compound & symmetry & case & method & remark & result & experiment \\
\hline
C13H16N4O3 & P-1 & - & HSE & - & calculated direct gap E$_g$^dir 4.83 eV; calculated electronic band gap E$_g$ with SOC included 4.77 eV & - \\
BaCa2PdO5 & Immm & - & HSE06+SOC & - & intrinsic carrier concentration at 900 K 9.1e+16 cm^-3 & - \\
ordered Sr$_{0.5}$Ca$_{0.5}$Au & #38 & - & r²SCAN & - & reflectivity for light of wavelength 450 nm 38 %; reflectivity for light of wavelength 550 nm 39 %; reflectivity for light of wavelength 633 nm 59 %; reflectivity for light of wavelength 650 nm 60 % & - \\
Zr$_2$ON$_2$ & #8 & - & r²SCAN & - & electron density-of-states effective mass 1.8 m0; electron effective density of states (Nc) at 300 K 6.1e+19 cm^-3; energy separation to the next conduction band 0.46 eV; effective hole mass 1.7 m0; hole DOS mass m$_{dh}$ 2.0 m0; effective valence band density of states (300 K) 6.9e+19 cm^-3 & - \\
AsClI2Mg3 & Pm, no. 6 & - & GGA-PBEsol & - & m$_e$* 0.25 m0 & - \\
La$_6$Mg$_{23}$P & #225 & - & r²SCAN & - & reflectivity for light of wavelength 450 nm 56 %; reflectivity for light of wavelength 550 nm 68 %; reflectivity for light of wavelength 633 nm 71 %; reflectivity for light of wavelength 650 nm 71 % & - \\
CaV$_2$O$_4$ & #11 & - & r2SCAN+U & - & elastic tensor component C$_{44}$ 36.3 GPa; elastic tensor component C$_{55}$ 87.3 GPa; elastic tensor component C$_{66}$ 49.7 GPa; elastic tensor component C$_{15}$ 15.0 GPa; elastic tensor component C$_{25}$ -4.8 GPa; elastic tensor component C$_{35}$ 1.9 GPa & - \\
BaZr$_4$Se$_8$ & #166 & - & r2SCAN+rVV10 & - & Ba 5d partial density of states at the Fermi level per eV per Ba atom 0.14; Zr 4d partial density of states at the Fermi level per eV per Zr atom 0.89; Se 4p partial density of states at the Fermi level per eV per Se atom 0.099 & - \\
Ag(111) on SrHfO3(001) (orthorhombic perovskite structure) & - & - & r2SCAN+rVV10 & - & equilibrium interfacial distance d$_0$ 2.15 Å & - \\
Co$_2$Sn & #63 & - & r²SCAN & the magnetic order is undecided & net magnetic moment μ 0.90 μB/atom & Co2Sn (P63/mmc): saturation moment per atom 0.2667 μB (polycrystal, 10 K, magnetometry) \\
MgNiO3 & R-3 & electrons & r2SCAN+U+SOC & The electrons are so heavy that they may hop rather than move in bands, which the calculation assumes & Seebeck coefficient at 900 K and a carrier concentration of 1e+18 cm⁻³ -903 μV K⁻¹; Seebeck coefficient at 900 K and a carrier concentration of 1e+19 cm⁻³ -708 μV K⁻¹; Seebeck coefficient at 900 K and a carrier concentration of 1e+20 cm⁻³ -510 μV K⁻¹; Seebeck coefficient at 900 K and a carrier concentration of 1e+21 cm⁻³ -311 μV K⁻¹ & - \\
Na$_2$SrZnAs$_2$ & #26 & - & r2SCAN+SOC & - & valence-band split-off energy 0.24 eV; SOC-induced valence-band spin splitting 0.00 meV; valence-band linear Rashba/Dresselhaus spin-splitting coefficient 0.09 eV Å; CB spin splitting 0.00 meV; conduction-band spin-splitting constant α 0.24 eV Å & - \\
Ag$_2$Au & #139 & - & r²SCAN & - & Ag 4d partial density of states at the Fermi level per eV per Ag atom 0.039; Au 5d partial density of states at the Fermi level per eV per Au atom 0.084 & - \\
C$_{10}$H$_{13}$NO & #1 & - & r2SCAN+rVV10 & - & hole effective mass along [111] 4.3 m0; effective hole mass along a direction 4° from the a axis 8.5 m0; effective mass of holes in a direction inclined at 4° to [01$\bar{1}$] 23 m0 & - \\
SrPdNpO$_6$ & #163 & - & r²SCAN & - & energy above the convex hull 48 meV per atom; crystal binding energy relative to isolated atoms 5.32 eV atom⁻¹; volumetric mass density 6.51 g cm⁻³; ΔE$_f$ with SOC -2.322 eV atom⁻¹ & - \\
Ge$_2$As$_2$O & #36 & - & GGA-PBEsol & - & calculated direct gap E$_g$,dir 0.789 eV & - \\
ZnScAlS4 & Imma & at 600 K & r²SCAN & - & median heat-carrier MFP 46 nm; median heat-carrier speed 3.4 km/s; median τ$_{ph}$ (heat carriers) 12 ps & - \\
cubic ZnS(111)A/trigonal La$_2$O$_3$(0001) stack & - & - & r2SCAN+rVV10 & - & work of separation per unit area 1.25 J m-2; shortest distance across the interface 2.03 Å; potential step due to the interface dipole 1.07 eV & - \\
Sc3VO4Br4 & Fmm2 & at 3 GPa & rVV10 & - & net magnetic moment μ 0.17 μB/atom & - \\
Ti$_3$CrAl$_2$ & #164 & - & r²SCAN & - & volumetric mass density 4.37 g cm⁻³; energy relative to competing phases 54 meV per atom; crystal binding energy relative to isolated atoms 4.40 eV atom⁻¹ & - \\
Co$_2$Ni$_7$ & #162 & - & r²SCAN & - & heat of formation 0.00 eV atom⁻¹ & - \\
CaZn & #63 & (110) face, terminated by Ca over Zn & r²SCAN & - & work function Φ 2.55 eV & - \\
Sr3TiO5 & I4/mcm & - & r²SCAN & - & effective mass of holes in the a–b plane 1.4 m0; hole effective mass along c 11 m0 & - \\
AgCu$_2$F$_5$ & #63 & - & r2SCAN shifted to the HSE06 gap & - & a-axis refractive index at 589 nm 1.84; refractive index along the b axis at 589 nm 1.60; real part of the refractive index for E ∥ c at 589 nm 1.81 & - \\